Computed values

Formula; Space group; Case; Functional; Remark; Result; measured
orthorhombic TlAuUS3 (thallium gold uranium sulfide); No. 63; -; r²SCAN+rVV10; -; atomic volume 24.8 Å^3/atom; -
a-InGaZnO4; -; Nb substituting for Zn (Nb_Zn), site-averaged; r2SCAN; "the same calculation in HSE06 failed its lab check; a learned potential made the glass; only 1 of 6 sites gave a value"; "(3+/2+) charge transition level above the VBM 2.52 eV; (2+/+) charge transition level above the VBM 1.14 eV"; -
IrSn2; Fm-3m; -; optB86b-vdW; -; atomic volume 21.7 Å^3/atom; volume = 21.22 Å³/atom (diffraction)
orthorhombic TlPbIrO4 (thallium lead iridium oxide); No. 74; -; r2SCAN; -; "ε′(633 nm) 3.1; dielectric loss factor ε″ at 633 nm wavelength 2.2"; -
tetragonal CaZn2MnF8 (calcium zinc manganese fluoride); No. 82; -; r²SCAN+SOC; -; spin-only magnetisation 0.40 T; -
tetragonal LaNiPdSb2 (lanthanum nickel palladium antimonide); No. 129; -; r2SCAN; -; absorptive part ε2 of the interband dielectric function averaged from 800 to 2500 nm 30; -
monoclinic In-Ga-Bi compound InGaBi; No. 11; -; r²SCAN+rVV10; -; "ε′(633 nm) -26; dielectric loss factor ε″ at 633 nm wavelength 33"; -
monoclinic Cu3RhF9 (copper rhodium fluoride); No. 9; -; r2SCAN; -; net magnetization 0.00 μ_B/atom; -